Simulation summary

According to HSE06, nitrogen incorporated on the sulfur sublattice (N_{S}) in HfSnS₃ (space group Pnma) (4c site (0.01, 0.25, 0.89)) has a transition level above valence band (0/-1) of 0.02 eV and a transition level below conduction band (0/-1) of 1.65 eV.

At the r²SCAN level, Ca₄Pd₃Si (space group Pmm2) shows a resistivity times mean free path along worst axis of 90.4 ×10⁻¹⁶ Ω m².

Experimentally, unstrained Nb2O5 (C2/c) has a volume of 11.91 Å³/atom (diffraction). At the HSE06 level, N-Nb2O5 (space group C2/m) (-1.2% biaxial strain in the (001) plane) shows a volume of 13.7 Å³ per atom.

At the HSE06 level, (CH₃NH₃)₂KRuBr₆ (space group P-3m1) shows a sizes of the largest moments within atomic spheres (Ru) of 0.83 μB.

According to r2SCAN+U+rVV10, Cu3(TeO3)2F2 (space group C2/m) has an electrons per atom (filled shells, O 2p) of 5.1, a band centre from the valence band top (filled shells, O 2p) of -3.13 eV, an electrons per atom (filled shells, F 2p) of 5.7 and a band centre from the valence band top (filled shells, F 2p) of -2.90 eV.

According to r2SCAN with HSE06 band edges, silicon incorporated on the carbon sublattice (Si_{C}) in Mg₂C (space group Fm-3m) (under the most favorable growth conditions for the defect) (remark: further charges may be stable) has a formation energy with Fermi level in mid gap of 1.37 eV.

At the r2SCAN+rVV10 level, Rb₆TeI₂Br₂ (space group C2/m) shows an electrons per atom (filled shells, Rb 4p) of 6.0, a band centre from the valence band top (filled shells, Rb 4p) of -11.20 eV, an electrons per atom (filled shells, Te 5s) of 1.8, a band centre from the valence band top (filled shells, Te 5s) of -8.45 eV, an electrons per atom (filled shells, Te 5p) of 5.4 and a band centre from the valence band top (filled shells, Te 5p) of -0.09 eV.

At the r2SCAN+rVV10 with HSE06 band edges level, monolayer ZrS₃ supported on Ti₃C₂Cl₂ (remark: this method failed a lab check: a barrier's change between two contacts, against spectra) shows an electron barrier of 0.186 eV and a hole barrier of 1.84 eV.

According to r2SCAN+rVV10 shifted to the HSE06 gap, K₆O₂S (space group C2/m) has a refractive index at long wavelengths of 1.71, an electronic permittivity of 2.93, a refractive index at 589 nm of 1.93, a birefringence at long wavelengths of 0.018, a birefringence at 589 nm of 0.069 and an onset of direct absorption at 1 per μm of 1.98 eV.

According to r²SCAN, Hf₆AlN (space group R-3) has a permittivity at 633 nm (ε1) of 0.22 and a permittivity at 633 nm (ε2) of 20.

At the r²SCAN level, wurtzite GaAs (temp. 600 K) shows a lattice thermal conductivity of 17 W/(m K), an isotopically pure lattice thermal conductivity of 17 W/(m K), a lattice thermal conductivity in 100 nm grains of 8.9 W/(m K), a lattice thermal diffusivity of 9.3 mm²/s, an isochoric heat capacity of 1.79 MJ/(m³ K) and a heat capacity weighted anharmonic linewidth percent of frequency of 1.2.

According to r2SCAN with HSE06 band edges, a CuAl₂ contact to BAs(001) (remark: this method failed its lab check) has an electron barrier of 1.33 eV and a hole barrier of 0.43 eV.

According to r2SCAN+rVV10, Dy5Se7 (space group C2/m) has an energy of formation of -2.19 eV per atom.

According to r²SCAN, CaY₃Pt₄ (space group I4/mmm) has a field gradient Vzz (Ca) of 0.08 ×10²¹ V/m², a field gradient's asymmetry (Ca) of 0.00, a quadrupole coupling size (Ca) of 0.077 MHz and a highest NQR line (Ca) of 0.016 MHz.

At the r²SCAN level, ordered CuIn₀.₅Ga₀.₅Se₂ (space group I-4) shows a rms displacement at 298 K (Cu, c) of 0.130 Å, a rms displacement at 298 K (Cu, perpendicular to c) of 0.134 Å, a rms displacement at 298 K (In, c) of 0.106 Å, a rms displacement at 298 K (In, perpendicular to c) of 0.109 Å, a rms displacement at 298 K (Ga, c) of 0.100 Å and a rms displacement at 298 K (Ga, perpendicular to c) of 0.103 Å.

At the r2SCAN+rVV10 level, NaAl₃As₂Te₂ (space group P-4m2) shows a density of 3.80 g/cm³, an energy above competing phases of 49 meV/atom and a cohesive energy of 3.60 eV/atom.